In experiments on Cu2K2S4Ti (P42/mcm), the band gap is 2.04 eV (optical absorption). With HSE06, we obtain for Cu2K2S4Ti [P4_2/mcm, no. 132] a computed direct gap E_g^dir of 2.84 eV and a computed electronic band gap E_g with SOC included of 2.62 eV.
With optB88-vdW, we obtain for C15 HfV2 a magnetic moment per atom of 0.00 μ_B/atom.
Calculations on In3La2Rh4 [Cmce, no. 64] with r2SCAN yield an unscreened intraband plasma energy of 2.25 eV, a lowest principal unscreened plasma frequency of 2.15 eV, a lowest plasmon excitation energy of 12.54 eV, a solar absorptance at zero transmittance of 43 %, a fraction of daylight transmitted by a 10-nm-thick film of 25 % and a width of the energy range where the principal components of Re ε differ in sign of 0.00 eV.
With r2SCAN + spin-orbit coupling, we obtain for holes in Ga2O7Si2 [P2_1/c, no. 14] (remark: The holes are so heavy that they may hop rather than move in bands, which the calculation assumes) a (PF/τ)_max (300 K) of 19 ×10¹⁰ W/(m K² s), a (PF/τ)_max (600 K) of 22 ×10¹⁰ W/(m K² s) and a (PF/τ)_max (900 K) of 22 ×10¹⁰ W/(m K² s).